{"compound": "tetragonal AgCu4Ge3La2", "space_group": "P-4m2", "method": "r²SCAN", "free-carrier plasma energy without interband screening [eV]": 4.11, "unscreened plasma energy (minimum over polarisation directions) [eV]": 3.20, "first (lowest) plasmon energy [eV]": 13.87, "−ε′/ε″ (633 nm)": 0.07, "solar absorptivity of the opaque material [%]": 44, "VLT (10 nm film) [%]": 30}
{"compound": "YAg2", "space_group": "I4/mmm", "method": "r²SCAN", "free-carrier plasma energy without interband screening [eV]": 4.56, "unscreened plasma energy (minimum over polarisation directions) [eV]": 4.26, "first (lowest) plasmon energy [eV]": 10.64, "solar absorptivity of the opaque material [%]": 48, "VLT (10 nm film) [%]": 25, "energy width ΔE of the hyperbolic window [eV]": 0.00}
{"compound": "monoclinic Al3Pt2Sc2Si", "space_group": "Cm", "method": "r²SCAN", "free-carrier plasma energy without interband screening [eV]": 3.51, "unscreened plasma energy (minimum over polarisation directions) [eV]": 2.37, "first (lowest) plasmon energy [eV]": 16.95, "solar absorptivity of the opaque material [%]": 46, "VLT (10 nm film) [%]": 24, "energy width ΔE of the hyperbolic window [eV]": 0.00}
{"compound": "tetragonal PdY4Zn3", "space_group": "P4/mmm", "method": "r²SCAN", "free-carrier plasma energy without interband screening [eV]": 3.81, "unscreened plasma energy (minimum over polarisation directions) [eV]": 3.10, "first (lowest) plasmon energy [eV]": 12.24, "−ε′/ε″ (633 nm)": 0.16, "solar absorptivity of the opaque material [%]": 45, "VLT (10 nm film) [%]": 35}
{"compound": "tetragonal ScSi2Zr2", "space_group": "P4/mbm", "method": "r²SCAN", "free-carrier plasma energy without interband screening [eV]": 2.54, "unscreened plasma energy (minimum over polarisation directions) [eV]": 2.44, "first (lowest) plasmon energy [eV]": 16.90, "solar absorptivity of the opaque material [%]": 48, "VLT (10 nm film) [%]": 24, "energy width ΔE of the hyperbolic window [eV]": 0.00}
{"compound": "monoclinic MoNb4Zr", "space_group": "C2/m", "method": "r²SCAN", "free-carrier plasma energy without interband screening [eV]": 5.05, "unscreened plasma energy (minimum over polarisation directions) [eV]": 4.82, "first (lowest) plasmon energy [eV]": 10.55, "−ε′/ε″ (633 nm)": 0.26, "solar absorptivity of the opaque material [%]": 32, "VLT (10 nm film) [%]": 20}
{"compound": "tetragonal AlGaLaPt2", "space_group": "I-4m2", "method": "r²SCAN", "free-carrier plasma energy without interband screening [eV]": 5.69, "unscreened plasma energy (minimum over polarisation directions) [eV]": 3.83, "first (lowest) plasmon energy [eV]": 13.54, "−ε′/ε″ (633 nm)": 0.94, "solar absorptivity of the opaque material [%]": 35, "VLT (10 nm film) [%]": 44}
{"compound": "Y2NbIr4Ga3", "space_group": "P-4m2", "method": "r²SCAN", "free-carrier plasma energy without interband screening [eV]": 2.94, "unscreened plasma energy (minimum over polarisation directions) [eV]": 2.47, "first (lowest) plasmon energy [eV]": 15.45, "solar absorptivity of the opaque material [%]": 47, "VLT (10 nm film) [%]": 24, "energy width ΔE of the hyperbolic window [eV]": 0.00}
{"compound": "La6As3P2S", "space_group": "C2/m", "method": "r2SCAN+rVV10", "free-carrier plasma energy without interband screening [eV]": 2.89, "unscreened plasma energy (minimum over polarisation directions) [eV]": 2.82, "first (lowest) plasmon energy [eV]": 0.87, "transparency bandwidth above the plasmon resonance [eV]": 0.36, "solar absorptivity of the opaque material [%]": 67, "VLT (10 nm film) [%]": 49}
{"compound": "CaLaAgSi3", "space_group": "Fmmm", "method": "r²SCAN", "free-carrier plasma energy without interband screening [eV]": 2.70, "unscreened plasma energy (minimum over polarisation directions) [eV]": 2.10, "first (lowest) plasmon energy [eV]": 13.50, "solar absorptivity of the opaque material [%]": 55, "VLT (10 nm film) [%]": 26, "energy width ΔE of the hyperbolic window [eV]": 0.00}
{"compound": "cubic Ga4Pt13Y6", "space_group": "Im-3m", "method": "r²SCAN", "free-carrier plasma energy without interband screening [eV]": 2.73, "first (lowest) plasmon energy [eV]": 12.56, "−ε′/ε″ (633 nm)": 0.10, "solar absorptivity of the opaque material [%]": 44, "VLT (10 nm film) [%]": 31, "average interband ε₂ between 800 and 2500 nm": 38}
{"compound": "body-centered tetragonal In", "experiment": "plasma energy = 10.9 eV (unrestricted Drude plus two-Lorentz fit)", "method": "r²SCAN", "free-carrier plasma energy without interband screening [eV]": 10.65, "unscreened plasma energy (minimum over polarisation directions) [eV]": 10.46, "first (lowest) plasmon energy [eV]": 11.11, "−ε′/ε″ (633 nm)": 2.7, "solar absorptivity of the opaque material [%]": 10, "VLT (10 nm film) [%]": 14}
{"compound": "tetragonal Ir4La2Si3Sn", "space_group": "P-4m2", "method": "r²SCAN", "free-carrier plasma energy without interband screening [eV]": 3.77, "unscreened plasma energy (minimum over polarisation directions) [eV]": 2.27, "first (lowest) plasmon energy [eV]": 16.30, "solar absorptivity of the opaque material [%]": 46, "VLT (10 nm film) [%]": 29, "energy width ΔE of the hyperbolic window [eV]": 0.10}
{"compound": "orthorhombic Au3Ca2Pd3", "space_group": "Pmmm", "method": "r²SCAN", "free-carrier plasma energy without interband screening [eV]": 4.64, "unscreened plasma energy (minimum over polarisation directions) [eV]": 4.49, "−ε′/ε″ (633 nm)": 0.35, "solar absorptivity of the opaque material [%]": 41, "VLT (10 nm film) [%]": 31, "energy width ΔE of the hyperbolic window [eV]": 0.00}
{"compound": "rhombohedral AuBa3Pd8", "space_group": "R3m", "method": "r²SCAN", "free-carrier plasma energy without interband screening [eV]": 2.91, "unscreened plasma energy (minimum over polarisation directions) [eV]": 2.72, "first (lowest) plasmon energy [eV]": 23.12, "solar absorptivity of the opaque material [%]": 51, "VLT (10 nm film) [%]": 25, "energy width ΔE of the hyperbolic window [eV]": 0.00}
{"compound": "hexagonal Hg3Tb", "space_group": "P63/mmc", "method": "r²SCAN", "free-carrier plasma energy without interband screening [eV]": 5.09, "−ε′/ε″ (633 nm)": 0.95, "solar absorptivity of the opaque material [%]": 29, "VLT (10 nm film) [%]": 30, "average interband ε₂ between 800 and 2500 nm": 50}